Simulation summary

## ThRh3C (space group Pm-3m, No. 221)
r2SCAN+rVV10 results
calculated electronic band gap: 0.00 eV

## SrCa2Ge4 (space group Immm, No. 71)
r²SCAN results
shear modulus of elasticity: 32.2 GPa
E: 79.1 GPa
Poisson's ratio σ: 0.23
mass per unit volume: 4.36 g/cm^3
B: 48.1 GPa
universal elastic anisotropy index: 0.20

## Sc2MnFeCGe2 (space group Cm), (010) surface, 3.7 Å film
PBEsol+DMFT results
maximum dynamically screened moment of a d shell in the paramagnetic state: 1.878 μ_B
maximum short-time (τ = 0) d-shell moment: 2.574 μ_B

## TiSi2O6 (space group C2, No. 5)
PBEsol results
V/N: 14.8 Å³ per atom

## LiInMo3O8 (space group P3m1, No. 156), point defect Li_In
DD-RSH-CAM results
remark: further charges may be stable
double acceptor level (1-/2-) above E_v: 1.24 eV
double acceptor level (1-/2-) below E_c: 1.90 eV

## Ba2Se3 (space group Cmc21)
r²SCAN results
a: 8.597 angstrom
cell parameter along the b axis: 9.165 angstrom
c-axis length: 8.496 angstrom
mass per unit volume: 5.076 g/cm^3
average nearest-neighbour interatomic distance: 2.922 angstrom
⟨d_NN⟩ for Se: 2.740 angstrom

## NbTe5 (space group Cmcm, No. 63)
r2SCAN+D4 results
magnetic moment: 0.00 μ_B/atom

## LaScO3 (space group P-6m2, No. 187)
r2SCAN+D3(BJ) results
max. Γ phonon freq. (computed cell): 662.2 cm-1

## SrFe2Rh3 (space group P6/mmm)
r²SCAN results
imaginary part of the dielectric constant due to interband transitions at 0.5 eV: 61
imaginary part of the dielectric constant due to interband transitions at 0.75 eV: 39
imaginary part of the dielectric constant due to interband transitions at 1 eV: 37
imaginary part of the dielectric constant due to interband transitions at 1.25 eV: 46
imaginary part of the dielectric constant due to interband transitions at 1.5 eV: 38
imaginary part of the dielectric constant due to interband transitions at 2 eV: 28

## Ca2CoIr2 (space group Immm, No. 71)
r²SCAN results
elastic stiffness C44: 29.0 GPa
elastic stiffness C55: 29.3 GPa
elastic stiffness C66: 61.6 GPa

## CaCdBe(SO4)F4 (space group I-4m2, No. 119)
HSE06 results
calculated direct band gap: 6.58 eV

## SrMg5P4(10-12) surface (space group P-3m1, No. 164), top layer Mg, then Mg and P, from the bulk band edges
HSE06 results
surface electron affinity: 2.10 eV

## MoPt3 (space group P63/mmc, No. 194)
r²SCAN results
V/N: 15.2 Å³ per atom

## Mn3Co (space group P4/mmm, No. 123)
r2SCAN+SOC results
MAE/V: 0.65 MJ/m³
magnetocrystalline anisotropy energy: 0.052 meV per magnetic atom
anisotropy field B_a: 1.5 T
magnetic hardness parameter: 0.85
upper bound on (BH)_max: 225 kJ/m³
spin magnetization: 1.06 T

## MgZn3O4 (space group P-4m2)
AM05 results
calculated direct band gap: 1.252 eV
experiment: Mg0.25Zn0.75O (alloy, wurtzite, P63mc): band gap = 3.8 eV (film, 300 K, optical absorption)

## Zr2NbPt (space group P4/mmm, No. 123)
r²SCAN results
spectral width of the indefinite-permittivity range: 0.00 eV
interband ε_2 averaged over 800–2500 nm: 54

## In4Ga5Bi (space group Pmmn, No. 59)
r²SCAN results
plasma frequency ω_p: 5.14 eV
square root of the mean-square Fermi velocity: 7.81 ×10⁵ m/s
ρλ: 15.7 ×10⁻¹⁶ Ω m²
lowest plasma frequency ω_p: 4.28 eV
ω_p,max: 6.07 eV
ρλ product along the best axis: 12.0 ×10⁻¹⁶ Ω m²

## Cu2CdSnSeS3 (space group Cm, No. 8)
HSE06 results
phonon thermal conductivity in the direction of highest conductivity at 300 K from HSE06 Boltzmann transport calculations: 5.87 W/(m·K)

## Ba4Sb2O9 (space group P63/m)
r²SCAN results
mass per unit volume: 5.85 g/cm^3
cohesive energy (E_coh): 5.05 eV/atom

## CmHP4O12 (space group P-1, No. 2)
r²SCAN results
mean net Bader charge per curium atom: 2.34 e
average QTAIM charge of H: 0.68 e
average QTAIM charge of P: 3.89 e
average QTAIM charge of O: -1.55 e

## CaGa4O7 (space group C2/c), Zn substituting for Ga (site 2 of 2), 1 in 8
r2SCAN+rVV10 results
total spin magnetic moment of the cell: 1 μ_B
maximum local spin moment: 0.266 μ_B

## Ta4FeZn (space group P4/mcc, No. 124)
r²SCAN results
Ta 5d PDOS at E_F (states/eV/Ta atom): 0.77
Fe 3d PDOS at E_F (states/eV/Fe atom): 0.59
Zn 3d PDOS at E_F (states/eV/Zn atom): 0.027

## Ba6SbAs2I3 (space group C2/m, No. 12), 121Sb Mössbauer spectrum
r2SCAN+rVV10 results
δ(Sb) relative to InSb: 1.16 mm/s
Sb quadrupole coupling constant: -2.08 mm/s
principal component of the electric field gradient at the antimony site: 4.74 ×10²¹ V/m²
EFG asymmetry parameter η at the Sb site: 0.03

## cubic BaO(100) grown on tetragonal GeO2(100)
r2SCAN+rVV10 results
work of separation per unit area: 0.486 J m-2
shortest interatomic distance across the interface: 2.88 angstrom
interfacial dipole energy: -2.07 eV

## WO3 (space group I-43m, No. 217)
r²SCAN results
lowest optical phonon frequency: -51 cm-1

## Rb2CdPb (space group Cmcm, No. 63), point defect V_Rb (q = 0), periodic cell with 32 atoms
PBEsol results
remark: doubtful: the moment doesn't fit the electron count, so bands are partly filled on this k-mesh
total spin magnetic moment of the cell: 0.750 μ_B
maximum local spin moment: 0.071 μ_B

## Ba2SrTeO6 (space group R-3, No. 148), point defect Li_Sr, defect formation energy minimized over growth conditions
r2SCAN with HSE06 band edges results
midgap formation energy: -0.41 eV

## LaCoC2 (space group Cc, No. 9)
r²SCAN results
principal component of the electric field gradient at the lanthanum site: 6.36 ×10²¹ V/m²
EFG asymmetry parameter η at the La site: 0.13
La quadrupolar coupling magnitude: 31.7 MHz
La NQR frequency ν_NQR (highest line): 6.77 MHz
principal component of the electric field gradient at the cobalt site: -4.68 ×10²¹ V/m²
EFG asymmetry parameter η at the Co site: 0.48

## Fr3LuF6 (space group I4/m, No. 87)
r2SCAN+D3(BJ) results
remark: doubtful: it includes the strain energy of another functional's geometry
E_form: -3.53 eV/atom

## Na3Cd3OsO8 (space group R-3m, No. 166)
r²SCAN results
ρ × λ (worst axis): 305 ×10⁻¹⁶ Ω m²
spin polarization of the current: 100 %

## Ag5(PO4)Te(100) surface (space group P4/nmm, No. 129), top layer 2 Ag, then O, from the bulk band edges
HSE06 results
surface ionization potential: 5.23 eV

## C8H10N4 (space group P21/c)
r2SCAN+rVV10 results
C 2p electron count per atom (filled states): 2.7
band center ε_2p − E_VBM of occupied C states: -4.94 eV
H 1s electron count per atom (filled states): 0.6
band center ε_1s − E_VBM of occupied H states: -6.52 eV
N 2p electron count per atom (filled states): 4.1
band center ε_2p − E_VBM of occupied N states: -3.90 eV